Calculated properties

r2SCAN run on monoclinic InY₃O (C2/c, #15) finished: atomic volume = 24.0 A^3/atom
r2SCAN+rVV10 run on monoclinic C₁₂H₁₀Na₂O₆P₂ (C2/c, #15) finished: atomic volume = 10.0 A^3/atom; vs measured: volume = 10.45 Å³/atom (110 K, diffraction)
r2SCAN+rVV10 run on Cu2CdSiS4 (I-42m) finished: atomic volume = 18.8 A^3/atom; vs measured: Cu2CdSiS4 (Pmn21): volume = 19.24 Å³/atom (diffraction)
BEEF-vdW run on GaScN2 (C2/m) finished: atomic volume = 10.9 A^3/atom
WC run on orthorhombic ZnSiAsP (I2₁2₁2₁, #24) finished: atomic volume = 20.4 A^3/atom
r2SCAN+rVV10 run on trigonal UO₃ (P3̄m1, #164) finished: atomic volume = 13.7 A^3/atom; vs measured: UO3 (Pm-3m): volume = 18.06 Å³/atom (diffraction)
r2SCAN run on tetragonal ScLiK₂I₂Br₄ (I4/m, #87), -1.5% biaxial strain parallel to (110) finished: atomic volume = 31.6 A^3/atom
r2SCAN+U run on orthorhombic ordered Sr₀.₅Ca₀.₅MnO₃ (Pmc2₁, #26) finished: atomic volume = 10.7 A^3/atom
MACE-MPA-0 (machine-learned potential) run on tetragonal Ga₂NiRu₂ (I4mm, #107) finished: atomic volume = 13.3 A^3/atom
r2SCAN+rVV10 run on La4CoCl5 (C2/m) finished: atomic volume = 25.7 A^3/atom
r2SCAN run on rhombohedral Pd₇P₃ (R3̄, #148) finished: atomic volume = 14.8 A^3/atom; vs measured: Pd7P3 (R3): volume = 14.60 Å³/atom (diffraction)
PBEsol run on ZrNiAuAl (P-3m1) finished: atomic volume = 16.2 A^3/atom
r2SCAN run on tetragonal SnNa₂MgS₄ (I4̄, #82) finished: atomic volume = 25.6 A^3/atom
r2SCAN run on Rh₁.₁₂₅Zr₁.₈₇₅N₄ (Pnma, #62), random substitutional alloy finished: atomic volume = 11.6 A^3/atom
r2SCAN run on Ba2ScO3Br (P4/nmm) finished: atomic volume = 19.7 A^3/atom
r2SCAN+U run on Tl3CaNi2F9 (P-3m1) finished: atomic volume = 14.8 A^3/atom
r2SCAN run on orthorhombic RuScAu₂O₆ (Amm2, #38) finished: atomic volume = 13.5 A^3/atom
HSE06 run on rhombohedral Al₄Co₂Rh (R3̄m, #166) finished: atomic volume = 13.1 A^3/atom
r2SCAN run on tetragonal Ga₅Ir₃ (P4̄n2, #118) finished: atomic volume = 15.1 A^3/atom; vs measured: volume = 15.05 Å³/atom (diffraction)
r2SCAN+U run on monoclinic NbNiO₄ (P2/c, #13) finished: atomic volume = 10.4 A^3/atom
r2SCAN run on orthorhombic Co₂SbPO₆ (Cmcm, #63) (remark: not the ground state) finished: atomic volume = 12.2 A^3/atom
r2SCAN run on Ca2AgZnN (P21/m) finished: atomic volume = 19.8 A^3/atom
r2SCAN0 run on Cd3Zn3SeTe5 (P3m1) finished: atomic volume = 30.6 A^3/atom
r2SCAN+U run on tetragonal RhCuNaF₆ (P4₂nm, #102) finished: atomic volume = 12.1 A^3/atom